Calculated properties

1. MgIn₉Ga₂ in P4/mmm, #123, Tl_Ga, substitution level 1/4: r2SCAN (remark: doubtful: the k-mesh, or the interpolation on it, may be too coarse) a-axis lattice constant 4.607 angstrom, cell length c 14.05 angstrom
2. Zn₃Se₂Te in I4̄m2, #119: HSE06 a-axis lattice constant 4.141 angstrom, cell length c 17.49 angstrom, calculated density 5.334 g/cm³, mean nearest-neighbour distance 2.512 angstrom, d_min(Se–first shell) 2.489 angstrom, maximum first-shell Se–neighbour separation r_max 2.492 angstrom
3. Cu3Au-type MnNi₃, Sn_Mn, 12.5% Sn-doped: r2SCAN a-axis lattice constant 3.567 angstrom, ⟨d_NN⟩ (dopant site, 12-fold coordination) 2.573 angstrom, relative change in mean atomic volume 1.550 %
4. rubidium cobalt fluoride in Pm3̄m, #221: r2SCANh a-axis lattice constant 4.106 angstrom [expt.: a = 4.127 Å (cubic perovskite)]
5. Al₆C₃N₂ in R3̄m, #166, Fe_Al (next to 3 C), substitution level 1/24: r2SCAN (remark: doubtful: the k-mesh, or the interpolation on it, may be too coarse) a-axis lattice constant 3.253 angstrom, cell length c 40.20 angstrom, ⟨d_NN⟩ (dopant site, 3-fold coordination) 1.926 angstrom, relative change in mean atomic volume -0.339 %
6. Ni2MnIn in Fm-3m: PBE a-axis lattice constant 6.062 angstrom [expt.: a = 6.067 Å (L2_1 Heusler, cubic, 293 K, X-ray diffraction)]
7. green phase BaTm₂CuO₅: revPBE+D3 a-axis lattice constant 12.032 angstrom, unit-cell parameter b 5.608 angstrom, cell length c 7.061 angstrom [expt.: a = 12.095, b = 5.6, c = 7.06 Å (diffraction, on the paper's own axes)]
8. PdNi₂Sn in P4/mmm, #123: r2SCAN a-axis lattice constant 3.849 angstrom, cell length c 3.714 angstrom, calculated density 10.34 g/cm³, mean nearest-neighbour distance 2.674 angstrom
9. ordered Sn₀.₂Ge₀.₈ in Cm, #8: r2SCAN a-axis lattice constant 13.71 angstrom, unit-cell parameter b 4.141 angstrom, cell length c 10.16 angstrom
10. TiPdZn₂ in F4̄3m, #216, Cu_Pd, substitution level 1/8: r2SCAN a-axis lattice constant 6.127 angstrom, ⟨d_NN⟩ (dopant site, 8-fold coordination) 2.600 angstrom, relative change in mean atomic volume -0.743 %
11. LuCo₃CuC in P6/mmm, #191, +0.8% strain applied along the [0001] axis: r2SCAN a-axis lattice constant 4.935 angstrom, cell length c 6.669 angstrom, calculated density 10.09 g/cm³, mean nearest-neighbour distance 2.170 angstrom, d_min(Lu–first shell) 2.789 angstrom, maximum first-shell Lu–neighbour separation r_max 3.334 angstrom
12. Cs₂LiAlCl₆ in P3̄m1, #164, Sn_Al, 16.7% Sn-doped: HSE06 a-axis lattice constant 7.350 angstrom, cell length c 6.151 angstrom, ⟨d_NN⟩ (dopant site, 6-fold coordination) 2.602 angstrom, relative change in mean atomic volume 1.698 %
13. Ba2La2O5 in P21/c, +1.5% biaxial strain in the (001) plane: r2SCAN a-axis lattice constant 7.399 angstrom, unit-cell parameter b 7.263 angstrom, cell length c 7.035 angstrom, calculated density 6.330 g/cm³, mean nearest-neighbour distance 2.418 angstrom, d_min(La–first shell) 2.261 angstrom
14. AlNbO4 in P2/c, +1% biaxial strain in the (100) plane: r2SCAN a-axis lattice constant 4.499 angstrom, unit-cell parameter b 5.504 angstrom, cell length c 4.915 angstrom, calculated density 5.019 g/cm³, mean nearest-neighbour distance 1.896 angstrom, d_min(O–first shell) 1.887 angstrom
15. K₂NaBi in P6₃/mmc, #194, (0001) plane strained biaxially by -1%: HSE06 a-axis lattice constant 5.669 angstrom, cell length c 11.28 angstrom, calculated density 3.281 g/cm³, mean nearest-neighbour distance 3.485 angstrom, d_min(K–first shell) 3.697 angstrom, maximum first-shell K–neighbour separation r_max 3.806 angstrom
16. Mo₁₀Fe₄Al in Amm2, #38: PBE a-axis lattice constant 4.911 angstrom, unit-cell parameter b 13.23 angstrom, cell length c 13.23 angstrom